Calculated properties

UIrSi (space group Pnma), +1.5% biaxial strain in the (001) plane
functional: PBEsol
lattice parameter a: 6.711 Å
cell parameter along the b axis: 4.288 Å
c lattice constant: 7.306 Å
mass density: 14.48 g/cm^3
average nearest-neighbor distance ⟨dNN⟩: 2.586 Å
shortest U–neighbor distance in the first coordination shell: 2.788 Å

ScCo₂NiC (space group P4/mmm)
functional: r²SCAN
lattice parameter a: 3.760 Å
c lattice constant: 3.881 Å
mass density: 7.067 g/cm^3
average nearest-neighbor distance ⟨dNN⟩: 2.048 Å
average distance between Sc and its 12 nearest neighbours: 2.688 Å

C₈H₇ClO₂Ru (space group P1̄)
functional: HSE06+D3
lattice parameter a: 6.851 Å
cell parameter along the b axis: 7.665 Å
c lattice constant: 9.500 Å
mass density: 1.980 g/cm^3
average nearest-neighbor distance ⟨dNN⟩: 1.224 Å
shortest C–neighbor distance in the first coordination shell: 1.077 Å

Ba₄Ga₄SnSe₁₂ (space group P4̄2₁c)
functional: r²SCAN
lattice parameter a: 13.782 Å
c lattice constant: 6.539 Å
measured: a = 13.607, c = 6.51 Å (153 K, diffraction)